Simulation summary

copper(I) tetracyanoborate (CuBC4N4) [P-43m], +1.2% equibiaxial strain in (111) by HSE06+BSE -> binding energy of the lowest direct exciton 1.566 eV, energy of the lowest bright exciton 3.461 eV, refractive index at 589 nm with excitons 1.960
Ca4NiCu [C2/c] by r²SCAN -> nearest neighbours (Ca–Ni) 2.87 Å, nearest neighbours (Ca–Cu) 2.97 Å
alpha-tin monoxide [P4/nmm], Cl atom occupying an O lattice site (ClO) by r2SCAN+rVV10 with HSE06 band edges (remark: further charges may be stable) -> transition level above valence band (+1/0) 0.26 eV, transition level below conduction band (+1/0) 0.01 eV
thallium fluoride (TlF) [Pbcm], free-standing 2D crystal, 2 layers thick by rev-vdW-DF2 -> surface ionization energy 5.9 eV
HfTa6Nb2 [P-3m1] by PET-OMat-S (machine-learned potential) (remark: without LO-TO splitting) -> top optical phonon 180 cm⁻¹
BiCr3(BO3)4 [R32] by r2SCAN+U -> net moment 0.5 μB per atom
barium hexafluorogermanate (BaGeF6) [R-3m], vacancy on the F sublattice (VF), in the growth limit that most favours this defect by r2SCAN with HSE06 band edges -> formation energy with Fermi level in mid gap 0.57 eV
Ba2LuFeO6 [Fm-3m] by r2SCAN+U -> mean spins with what they induce (Fe) 3 μB
sphalerite (zinc sulfide), -3% strain applied along the [001] axis by r2SCANh -> computed smallest direct gap 3.321 eV [experiment: unstrained ZnS (β, F-43m): band gap = 3.54 eV (300 K)]
Ba3(BO3)P [P63/mmc], O on the P site (OP) by r2SCAN with HSE06 band edges -> unpaired electrons (charge +1) 0.00, unpaired electrons (charge 0) 1, unpaired electrons (charge -1) 0.00
Fr2AgSbCl6 [Fm-3m] by r2SCAN+rVV10 -> energy above hull 0.0 meV/atom, density 4.87 g/cm³, formation energy with spin-orbit coupling -1.561 eV/atom
ordered Ca2ZnSb0.5As0.5Bi [Cm] by GGA-PBEsol -> volume 27 Å³ per atom
C17H16Cl2FePdS2 [P-1] by r2SCAN+rVV10 -> energy above hull 202 meV/atom, cohesive energy 4.83 eV/atom, density 2.04 g/cm³
Pt5ZnGe [P4/mmm] by r²SCAN (remark: metallic, and in good metals electrons carry most of the heat) -> bulk over shear modulus 2.91, longitudinal sound speed 4.30 km/s, transverse sound speed 2.09 km/s, mean sound speed 2.35 km/s, Debye temperature 280 K, minimum lattice thermal conductivity 0.75 W/(m K)
TiTa [P4/mmm], neutral vacancy on the Ta sublattice (VTa) (14-fold site), 32-atom supercell by r²SCAN (remark: doubtful: a label or description may not fit the structure that was computed) -> mean outward shift of the defect site's first shell of neighbours -0.064 Å
CaRh2B2 [I4/mmm] by r²SCAN -> volume 15 Å³ per atom [experiment: CaRh2B2 (Fddd): volume = 14.29 Å³/atom (diffraction)]
LaIrGa2 [Cmcm] by r²SCAN -> volume 21 Å³ per atom
MgFeNi2C [P4/mmm], -1% strain applied along the [100] axis by r²SCAN -> net moment 0.4 μB per atom
YCu3S3 [R-3] by r²SCAN -> vibrational free energy (50 K) 32 meV/atom, vibrational free energy (100 K) 28 meV/atom, vibrational free energy (200 K) 8 meV/atom, vibrational free energy (298 K) -22 meV/atom, vibrational free energy (600 K) -157 meV/atom, vibrational free energy (1000 K) -395 meV/atom
Mg2Ni3O8 [C2/m] by r2SCAN+U -> distance to the next valence band 0.16 eV
C40 niobium digermanide by r²SCAN -> plasma frequency 3.44 eV, rms Fermi velocity 3.81 ×10⁵ m/s, resistivity times mean free path 17.8 ×10⁻¹⁶ Ω m², lowest plasma frequency 3.29 eV, highest plasma frequency 3.71 eV, resistivity times mean free path along best axis 17.6 ×10⁻¹⁶ Ω m²
AgZn2InS4 [I-42m] by HSE -> computed band gap 2.2 eV [experiment: Ag0.5In0.5ZnS2 (alloy): optical gap = 1.95 eV (solid solution of ZnS and AgInS2)]
21R-silicon carbide [R3m], P atom occupying a Si lattice site (PSi), Wyckoff position 3a (0, 0, 0.62) by HSE -> transition level above valence band (+1/0) 2.67 eV, transition level below conduction band (+1/0) 0.07 eV [experiment: SiC (6H, P63mc): defect level below the conduction band = 130 meV (for P, donor, cubic site), defect level below the conduction band = 0.085 eV (for P, donor, shallower of two levels)]
Co2Pt2PdNi [P4mm] by MACE-MPA-0 (machine-learned potential) -> lowest optical phonon at the zone centre (negative if imaginary) 70.54 cm⁻¹
Rb2PbPuS4 [P2/m] by HSE -> computed least direct gap 1.20 eV
HfZrAuC [R3m] by r²SCAN -> states at the Fermi level per eV per atom of its element (Hf 5d) 0.54, states at the Fermi level per eV per atom of its element (Zr 4d) 0.68, states at the Fermi level per eV per atom of its element (Au 5d) 0.063, states at the Fermi level per eV per atom of its element (C 2p) 0.097
NiFeTeO6 [P42nm], at T = 300 K by r2SCAN+U -> median free path (heat carriers) 39 nm, median speed (heat carriers) 3.5 km/s, median lifetime (heat carriers) 9.7 ps
NbTiMo2 [F-43m] by HSE -> lowest optical phonon at the zone centre (negative if imaginary) 188.1 cm⁻¹
zircon-type hafnium silicate, interstitial He (He_i) diffusion, neutral by r²SCAN (remark: this method missed its lab check) -> migration barrier (along [0 0 1]) 0.06 eV
Ba6Au3Sb [P21/m] by r²SCAN -> volume 42 Å³ per atom
KBC [P63/mmc] by HSEsol -> computed band gap 1.0 eV
zinc-blende cadmium telluride by GGA-PBEsol -> electronic permittivity 9.06 [experiment: electronic permittivity = 7.3]